DFT results

CdPb4STe4 (space group #160), shear strain of +2.4% between the [11-20] and [1-100] directions
functional: HSE06
average nearest-neighbour interatomic distance: 3.052 angstrom
shortest Pb–neighbor distance in the first coordination shell: 2.935 angstrom
first-shell Pb bond distance (max.): 3.324 angstrom

defect chalcopyrite cadmium indium telluride, at p = 2 GPa
functional: r²SCAN
softest optical mode frequency at q = 0 (negative if unstable): 45.77 1/cm
average lattice thermal conductivity at 300 K: 2.732 W/(m·K)
300 K lattice thermal conductivity (LTC) transverse to the c axis: 2.681 W/(m·K)
lattice contribution to the c-axis thermal conductivity at 300 K: 2.835 W/(m·K)
κl,avg (300 K, no isotope scattering): 2.767 W/(m·K)
expt.: CdIn2Te4 (I-4) at ambient pressure: thermal conductivity = 1.2 W/(m K) (300 K)